Calculated properties

compound & space group & case & experiment & method & result \\
\hline
Sr2BiIrO6(11-20) slab & #148 & O-terminated, with O and O beneath, from the bulk band edges & - & HSE & VBM depth below vacuum 5.3 eV \\
MgCo2Si(100) slab & #123 & terminated by half a layer of Co, with MgSi beneath & - & r²SCAN & surface energy σ 2.3 J/m^2 \\
Hf2Ga3 & Cmcm & - & Hf2Ga3 (Fdd2): volume 17.53 Å³/atom (diffraction) & GGA-PBEsol & V/N 17 Å^3/atom \\
ScIr2Al & #123 & - & - & r²SCAN & DOS at the Fermi level 0.11 per eV per atom \\
FrRbBr2 & R-3m & - & - & r2SCAN+rVV10 & principal component of the electric field gradient at the bromine site 0.036 ×10²¹ V/m²; EFG asymmetry (Br) 0.00; size of the Br NMR quadrupolar coupling CQ 0.272 MHz; highest nuclear quadrupole resonance frequency of bromine 0.136 MHz \\
KH2SI & #51 & - & - & mBEEF & harmonic average of the effective mass of holes over crystal directions 2.279 m0 \\
BaCaCo2Fe2O7 & #1 & - & - & r2SCAN+U & bulk-to-shear modulus ratio 2.85; vl 5.60 km s⁻¹; shear-wave speed cs 2.74 km s⁻¹; Debye-averaged speed of sound 3.07 km s⁻¹; Debye temperature 380 K; theoretical minimum κL 1.1 W/(m K) \\
Hf3MoMn8 & #1 & - & - & r²SCAN & principal component of the electric field gradient at the molybdenum site -2.29 ×10²¹ V/m²; EFG asymmetry (Mo) 0.87; size of the Mo NMR quadrupolar coupling CQ 1.22 MHz; highest nuclear quadrupole resonance frequency of molybdenum 0.329 MHz \\